Values from experiment

In the laboratory, BeO (bromellite (zincite type), P63mc, 4 atoms per cell, 299 K, X-ray diffraction) shows a volume of the unit cell of 27.59 Å³.

According to lab measurements, IrP3 (Im-3, Z = 8) has a volume of the unit cell of 514.9 Å³.

In the laboratory, Cs2KYF6 (Fm-3m, Z = 4, single crystal, 293 K, single-crystal X-ray diffraction) shows a volume of the unit cell of 845.2 Å³.

According to lab measurements, UBiTe (ZrSiS type, P4/nmm, Z = 2) has a volume of the unit cell of 180 Å³.

According to lab measurements, PuCl3 (Y(OH)3 type, P63/m, 8 atoms per cell) has a volume of the unit cell of 201.1 Å³.

According to lab measurements, LuCo3B2 (P6/mmm, Z = 1, diffraction) has a volume of the unit cell of 64.64 Å³.

In the laboratory, Cd3P2O8 (Cmce, 104 atoms per cell, diffraction) shows a volume of the unit cell of 1310 Å³.

In the laboratory, Lu2O2S (hexagonal, P-3m1, 5 atoms per cell) shows a volume of the unit cell of 76.29 Å³.

According to lab measurements, YbTe (Fm-3m, 8 atoms per cell, diffraction) has a volume of the unit cell of 258.5 Å³.

According to lab measurements, Ca3BiN (Pm-3m, 5 atoms per cell, powder X-ray diffraction) has a volume of the unit cell of 116.8 Å³.

In the laboratory, Mg2CaCl6(H2O)12 (tachyhydrite, R-3, hexagonal axes, Z = 3) shows a volume of the unit cell of 1541 Å³.

In the laboratory, HoAuPb (MgAgAs type, F-43m, 12 atoms per cell, X-ray powder diffraction) shows a volume of the unit cell of 303.2 Å³.